Calculations on Mg1 Ni2 (#227) with PBEsol+DMFT yield a coefficient of the T-linear term in the electronic heat capacity of 10.623 mJ/(mol K²).
Calculations on CaRu2PN (Cmcm) with r2SCAN meta-GGA yield an energy above the ground-state hull of 107 meV/atom, a cohesive energy of 5.34 eV per atom, a DOS at the Fermi level of 0.34 per eV per atom, a band-structure Sommerfeld coefficient γ_band of 4.05 mJ/(mol K²) and a ρ_calc of 6.68 g/cm³.
Calculations on ordered SnTe0.8Se0.2 (#139) with r2SCAN+rVV10 yield an energy above the ground-state hull of 24 meV/atom, a cohesive energy of 3.30 eV per atom, a DOS at the Fermi level of 0.02 per eV per atom, a band-structure Sommerfeld coefficient γ_band of 0.10 mJ/(mol K²), a ρ_calc of 6.38 g/cm³ and a formation energy per atom including spin-orbit coupling of -0.286 eV per atom.
Calculations on HgBi2 (C2/c) with r2SCAN+rVV10 yield an energy above the ground-state hull of 63 meV/atom, a cohesive energy of 1.88 eV per atom, a DOS at the Fermi level of 0.38 per eV per atom, a band-structure Sommerfeld coefficient γ_band of 2.70 mJ/(mol K²), a ρ_calc of 10.97 g/cm³ and a formation energy per atom including spin-orbit coupling of 0.065 eV per atom.
With r2SCAN meta-GGA, we obtain for Cr8 V1 (#139) an energy above the ground-state hull of 6 meV/atom, a cohesive energy of 3.61 eV per atom, a DOS at the Fermi level of 0.33 per eV per atom, a band-structure Sommerfeld coefficient γ_band of 7.02 mJ/(mol K²) and a ρ_calc of 6.65 g/cm³.
With r2SCAN+rVV10, we obtain for a-Hf–Al–Si–O–N (34.9 at.% Hf, 1.9 at.% Al, 1.9 at.% Si, 30.6 at.% O and 30.6 at.% N) (remark: a learned potential made the glass) a vibrational entropy at 300 K of 2.41 k_B per atom and a zero-point energy of 70.6 meV/atom.
With PBEsol+DMFT, we obtain for FeCuSi (P63/mmc) (remark: not the ground state) a coefficient of the T-linear term in the electronic heat capacity of 13.593 mJ/(mol K²).
Calculations on Al1 N6 Sc4 Y1 (#164) with r2SCAN meta-GGA yield a min. optical phonon freq. at Γ (imag. as negative) of 106.9 cm^-1, a directionally averaged linear coefficient of thermal expansion (CTE) at 300 K of 8.536 10⁻⁶/K, a Grüneisen γ(300 K) of 1.930, a heat capacity at 300 K under constant pressure of 232.0 J/(mol K) and an absolute entropy at 298.15 K of 201.8 J/(mol K).
Calculations on Al1 Ga1 Pd2 Zn4 (#187) with r2SCAN meta-GGA yield an energy above the ground-state hull of 58 meV/atom, a cohesive energy of 2.94 eV per atom, a DOS at the Fermi level of 0.21 per eV per atom, a band-structure Sommerfeld coefficient γ_band of 4.00 mJ/(mol K²) and a ρ_calc of 7.72 g/cm³.
With r2SCAN meta-GGA, we obtain for Ca4 F2 O3 (#12) a vibrational entropy at 50 K of 6.3 J/(mol K), a vibrational entropy at 100 K of 36.0 J/(mol K), a vibrational entropy at 200 K of 119.7 J/(mol K), a vibrational entropy at 298 K of 189.9 J/(mol K), a vibrational entropy at 600 K of 333.0 J/(mol K) and a vibrational entropy at 1000 K of 444.6 J/(mol K).
Calculations on La2Rh4AuAs3 (P-4m2) with r2SCAN meta-GGA yield an energy above the ground-state hull of 80 meV/atom, a cohesive energy of 5.08 eV per atom, a DOS at the Fermi level of 0.38 per eV per atom, a band-structure Sommerfeld coefficient γ_band of 8.9 mJ/(mol K²), a ρ_calc of 9.75 g/cm³ and a formation energy per atom including spin-orbit coupling of -0.915 eV per atom.
With r2SCAN meta-GGA, we obtain for Al5 Ir4 Pd1 (#123) an energy above the ground-state hull of 8 meV/atom, a cohesive energy of 6.06 eV per atom, a DOS at the Fermi level of 0.14 per eV per atom, a band-structure Sommerfeld coefficient γ_band of 3.2 mJ/(mol K²), a ρ_calc of 12.34 g/cm³ and a formation energy per atom including spin-orbit coupling of -0.983 eV per atom.
With r2SCAN meta-GGA, we obtain for Co2Ni6Rh (C2/m) an energy above the ground-state hull of 18 meV/atom, a cohesive energy of 4.75 eV per atom, a DOS at the Fermi level of 0.93 per eV per atom, a band-structure Sommerfeld coefficient γ_band of 19.80 mJ/(mol K²) and a ρ_calc of 9.58 g/cm³.
With PBEsol+DMFT, we obtain for Ge1 N1 Ni1 Sr1 (#129) a coefficient of the T-linear term in the electronic heat capacity of 4.032 mJ/(mol K²).
Calculations on Ag2 Cr1 F6 (#2) with r2SCAN+U yield an energy above the ground-state hull of 19 meV/atom, a DOS at the Fermi level of 0.08 per eV per atom, a band-structure Sommerfeld coefficient γ_band of 1.80 mJ/(mol K²) and a ρ_calc of 5.23 g/cm³.
With r2SCAN meta-GGA, we obtain for B4 Fe1 Mn3 (#6) an energy above the ground-state hull of 3 meV/atom, a cohesive energy of 5.31 eV per atom, a DOS at the Fermi level of 0.36 per eV per atom, a band-structure Sommerfeld coefficient γ_band of 6.72 mJ/(mol K²) and a ρ_calc of 6.62 g/cm³.
With r2SCAN meta-GGA, we obtain for Ag4 Au3 Zn1 (#71) an energy above the ground-state hull of 63 meV/atom, a cohesive energy of 2.95 eV per atom, a DOS at the Fermi level of 0.27 per eV per atom, a band-structure Sommerfeld coefficient γ_band of 5.20 mJ/(mol K²), a ρ_calc of 13.22 g/cm³ and a formation energy per atom including spin-orbit coupling of -0.049 eV per atom.
With PBEsol+DMFT, we obtain for ThCr2Si2-type BaRh2As2 (#139) a coefficient of the T-linear term in the electronic heat capacity of 8.765 mJ/(mol K²).
With r2SCAN+rVV10, we obtain for La8 P3 Se5 (#166) an energy above the ground-state hull of 1 meV/atom, a cohesive energy of 5.80 eV per atom, a DOS at the Fermi level of 0.35 per eV per atom, a band-structure Sommerfeld coefficient γ_band of 13.3 mJ/(mol K²) and a ρ_calc of 5.94 g/cm³.
Calculations on calcite-type CoCO3 with r2SCAN+U yield a vibrational entropy at 50 K of 2.5 J/(mol K), a vibrational entropy at 100 K of 15.0 J/(mol K), a vibrational entropy at 200 K of 46.5 J/(mol K), a vibrational entropy at 298 K of 73.5 J/(mol K), a vibrational entropy at 600 K of 137.0 J/(mol K) and a vibrational entropy at 1000 K of 192.5 J/(mol K). Experimentally, it has a standard entropy of 89 J/(mol K) (298 K).
With r2SCAN meta-GGA, we obtain for La3Au2O (C2/c) an energy above the ground-state hull of 93 meV/atom, a cohesive energy of 5.12 eV per atom, a DOS at the Fermi level of 0.71 per eV per atom, a band-structure Sommerfeld coefficient γ_band of 10.02 mJ/(mol K²), a ρ_calc of 8.79 g/cm³ and a formation energy per atom including spin-orbit coupling of -1.550 eV per atom.
Calculations on VPdS2 (P-6m2) with PBEsol+DMFT yield a coefficient of the T-linear term in the electronic heat capacity of 8.512 mJ/(mol K²).
Calculations on Al1 Fe1 Mn1 Ti1 (#216) with PBEsol+DMFT yield a coefficient of the T-linear term in the electronic heat capacity of 45.20 mJ/(mol K²).
With PBEsol+DMFT, we obtain for O2 Ru1 (#136) a coefficient of the T-linear term in the electronic heat capacity of 14.028 mJ/(mol K²). As measured, it has a Sommerfeld coefficient of 5.13 mJ/(mol K²) (from 1.1 to 10 K, from the heat capacity, on a single crystal).
Calculations on rock-salt YP (#225) with r2SCAN meta-GGA yield a directionally averaged linear coefficient of thermal expansion (CTE) at 300 K of 8.798 10⁻⁶/K, a Grüneisen γ(300 K) of 1.445, a heat capacity at 300 K under constant pressure of 46.08 J/(mol K) and an absolute entropy at 298.15 K of 55.56 J/(mol K).
With r2SCAN+U, we obtain for orthorhombic GdCrO3 a vibrational entropy at 50 K of 5.5 J/(mol K), a vibrational entropy at 100 K of 21.5 J/(mol K), a vibrational entropy at 200 K of 59.5 J/(mol K), a vibrational entropy at 298 K of 94.0 J/(mol K), a vibrational entropy at 600 K of 169.0 J/(mol K) and a vibrational entropy at 1000 K of 230.0 J/(mol K).
Calculations on Ba1 Ca1 Cu1 Ge3 (#69) with r2SCAN meta-GGA yield an energy above the ground-state hull of 16 meV/atom, a cohesive energy of 3.86 eV per atom, a DOS at the Fermi level of 0.15 per eV per atom, a band-structure Sommerfeld coefficient γ_band of 2.16 mJ/(mol K²) and a ρ_calc of 5.23 g/cm³.
Calculations on Ag5Zn (P-62m) with r2SCAN meta-GGA yield an energy above the ground-state hull of 13 meV/atom, a cohesive energy of 2.64 eV per atom, a DOS at the Fermi level of 0.25 per eV per atom, a band-structure Sommerfeld coefficient γ_band of 3.60 mJ/(mol K²) and a ρ_calc of 9.99 g/cm³.
With r2SCAN+U+rVV10, we obtain for Cr2 F12 K1 (#2) an energy above the ground-state hull of 12 meV/atom, a DOS at the Fermi level of 0.49 per eV per atom, a band-structure Sommerfeld coefficient γ_band of 17.4 mJ/(mol K²) and a ρ_calc of 3.25 g/cm³.
With r2SCAN, harmonic, we obtain for Fe2Rh3Si (P-3m1) a r2SCAN ratio of the top to the bottom of the first phonon gap (1 if gapless) of 1, a r2SCAN-calculated energy of zero-point motion of 36.1 meV/atom and a DFT (r2SCAN) vibrational entropy at T = 298 K of 178.2 J/(mol K).
Calculations on Ge2 Ir1 Pd1 Sr1 (#129) with r2SCAN meta-GGA yield an energy above the ground-state hull of 38 meV/atom, a cohesive energy of 4.84 eV per atom, a DOS at the Fermi level of 0.54 per eV per atom, a band-structure Sommerfeld coefficient γ_band of 6.30 mJ/(mol K²), a ρ_calc of 9.13 g/cm³ and a formation energy per atom including spin-orbit coupling of -0.681 eV per atom.
Calculations on a (100)-oriented surface of Co3 Ge1 Ni1 Si1 (#31) (3.7 Å slab) with PBEsol+DMFT yield a coefficient of the T-linear term in the electronic heat capacity of 71.10 mJ/(mol K²).